crystal; space group; system; measured; theory; remark; result
monoclinic Ba2LaSe4Y; No. 10; -; -; r²SCAN+rVV10; -; "unscreened plasma energy of free electrons 3.93 eV; least unscreened plasma energy over polarisations 3.82 eV; lowest plasmon 1.73 eV; width of clear window above plasmon 0.00 eV; sunlight absorbed by an opaque piece 58 %; daylight through a 10 nm film 89 %"
tetragonal Al2CFe2Y; No. 123; -; -; r2SCAN; -; "interband ε2 (3 eV) 11; interband ε2 (5 eV) 9.1"
tetragonal GaRu2Ti; No. 123; -; -; r2SCAN; -; "nearest neighbours (Ru–Ga) 2.61 Å; nearest neighbours (Ru–Ti) 2.64 Å"
Rb3KO2; P-4m2; -; -; r2SCAN; -; volume 24.7 Å³/atom
hexagonal CCsFO3Pb; No. 187; (0001) in-plane biaxial strain of +0.5%; -; HSE06; -; strain normal to the (0001) plane -0.357 %
Sn5Sb6; Cmmm; -; -; r2SCAN; -; net magnetic moment 0.00 μB/atom
orthorhombic Cr2Ir3Ti; No. 65; -; -; r2SCAN; -; "density 14.36 g/cm³; energy above competing phases 18 meV/atom; cohesive energy 6.01 eV/atom; states at Fermi level 0.76 per eV per atom"
orthorhombic Al3Fe2Ni; No. 47; -; -; r2SCAN; -; "shear modulus 77.4 GPa; Young's modulus 195 GPa; Poisson ratio 0.26; density 5.61 g/cm³; hydrostatic bulk modulus 131 GPa; universal anisotropy index 2.7"
trigonal GaIn2La3; No. 164; +1.5% uniaxial deformation along [11-20]; -; PET-OMAD-S (machine-learned potential); doubtful: this method may have relaxed the cell to another structure than the given one; lowest optical phonon at the zone centre (negative if imaginary) 21.28 cm⁻¹
monoclinic F4K2O2Pu; No. 12; -; -; r2SCAN; -; magnetisation 0.16 T
trigonal Mn2PS6; No. 162; -; -; r²SCAN+rVV10 shifted to the HSE06 gap; -; "refractive index at long wavelengths 4.88; electronic permittivity 23.8; refractive index at 589 nm 3.73; birefringence at long wavelengths 2.271; birefringence at 589 nm 0.195; onset of direct absorption at 1 per μm 0.37 eV"
CsAlAs2O7; P-1; -; -; r2SCAN; -; "hole mass (at 5° from b) 3.1 m_e; hole mass (at 16° from the normal to the ab plane) 7.0 m_e; hole mass (at 20° from a) 33 m_e"
orthorhombic AuCsTe3Th; No. 63; -; -; r²SCAN+rVV10; -; "quadrupole coupling size (Th) 643 MHz; highest NQR line (Th) 187 MHz"
tetragonal Au3Os5Ta24; No. 123; -; -; r2SCAN; -; bulk modulus 238 GPa
LiGa; Fd-3m; -; -; r2SCAN; Its bands change steeply within kT of the Fermi level, as in a semimetal, so the values depend strongly on where the functional puts the bands' edges; phonon-limited resistivity at 300 K 37.0 μΩ cm
tetragonal CZTS; No. 82; mobile electrons; -; r²SCAN with spin–orbit coupling; The undoped crystal's own electrons and holes change the coefficient by 10 μV/K or more up to 10¹⁸ per cm³ at 600 K and up to 10¹⁹ at 900 K, and the second set's often at heavier doping and lower temperature too. Those values hang on the gap, and on giving electrons and holes the same relaxation time. r2SCAN usually makes a gap too narrow. HSE06 gives these bands a gap of 1.32 eV; "highest power factor over relaxation time (300 K) 4.1 ×10¹⁰ W/(m K² s); highest power factor over relaxation time (600 K) 13 ×10¹⁰ W/(m K² s); highest power factor over relaxation time (900 K) 23 ×10¹⁰ W/(m K² s)"
monoclinic ordered RuSb0.5As1.5; No. 6; evaluated at temperature T = 600 K; -; r2SCAN; -; "frequency below which heat is carried (50%) 95 cm-1; frequency below which heat is carried (90%) 188 cm-1"
tetragonal CrPt12Y3; No. 123; -; -; r2SCAN; -; "elastic constant (C11) 270 GPa; elastic constant (C12) 159 GPa; elastic constant (C13) 158 GPa; elastic constant (C33) 272 GPa; elastic constant (C44) 90.8 GPa; elastic constant (C66) 91.6 GPa"
C4H6; C2/m; -2.25% biaxial strain in the (001) plane; -; LDA; doubtful; hole mass (harmonic mean over directions) 0.839 m_e
WPt; Pmma; -; -; r2SCAN; -; "electron phonon coupling lambda 0.34; three lowest branches share of lambda 28 %; superconducting temperature 0.00 K; superconducting temperature anisotropic 0.17 K; Sommerfeld coefficient with phonon enhancement 3.7 mJ/(K² mol of formula units); states of both spins at Fermi level 0.59 per eV per atom"
CrP4; Cc; -; CrP4 (C2/c): bulk modulus 132.3 GPa (powder, X-ray diffraction in a diamond anvil cell); r2SCAN; -; "log moment slope with log volume 2.86; hydrostatic bulk modulus 91.4 GPa"
Cu2CoCrO4; P-3m1; -; -; r²SCAN+U; -; "shear modulus 69.0 GPa; Young's modulus 184 GPa; Poisson ratio 0.33; density 6.07 g/cm³; hydrostatic bulk modulus 170 GPa; universal anisotropy index 2.1"
hexagonal BiRh3Sn2; No. 191; -; -; r2SCAN; -; formation energy -0.34 eV/atom
tetragonal Pd2RhSb; No. 123; -; -; HSE06; -; calculated band gap with spin-orbit coupling 0.00 eV